DFT results

| compound | symmetry | case | functional | remark | computed energy band gap [eV] | experiment |
|---|---|---|---|---|---|---|
| BaO3 (barium oxide) | No. 41 | 10 GPa | optB88-vdW | - | 2.47 | - |
| Ru-In compound RuIn3 | No. 136 | (110) biaxial strain, ε = +1.5% | B3PW91 | - | 0.95 | - |
| Hf2In2C | R-3m | -1.5% biaxial strain in the (0001) plane | HSE12s | - | 0.00 | - |
| Na2CN2 | No. 12 | - | r2SCAN+rVV10 | - | 3.36 | - |
| Sc-Bi compound Sc2Bi | No. 129 | - | r2SCAN+rVV10 | - | 0.00 | - |
| beta-MoSi2 | P6222 | +2.4% biaxial strain in the (10-10) plane | HSE06 | - | 0.57 | - |
| AlAsO4(100) slab | No. 4 | 13.3 Å thick film | optPBE-vdW | doubtful: a missing or small moment may come from starting with too little spin, or none | 0.00 | - |
| Sn3Cl8 (tin chloride) | No. 14 | - | LDA | - | 1.78 | - |
| TaRh2 | I41/amd | - | OFR2 | - | 0.00 | - |
| Tl3AsSe3 | No. 160 | +1.5% [1-100] uniaxial strain | TPSS | - | 0.67 | unstrained Tl3AsSe3 (R3m): band gap 1.3 eV |
| Ba-Ag compound BaAg2 | No. 191 | - | r2SCAN | - | 0.00 | - |
| Mg3Ni3MnO8 (magnesium nickel manganese oxide) | No. 166 | - | r2SCAN+U | - | 2.33 | - |
| Cs2MgPu2S6 | C2/m | - | HSE06 | - | 1.79 | - |
| C8H13NO5S | No. 36 | - | r2SCAN+rVV10 | - | 3.72 | - |
| NiAs-type SnAu | - | +1% strain along [11-20], no Poisson relaxation | SOGGA | - | 0.00 | unstrained SnAu (B8_1, P63/mmc): band gap 0 eV (a metal, no gap) |
| CrVO4 (chromium vanadium oxide) | No. 31 | - | HSE06 | - | 1.76 | CrVO4 (Cmcm): optical gap 2.62 eV (from a Tauc plot for direct transitions, at room temperature, by optical absorption, on a pressed polycrystalline pellet) |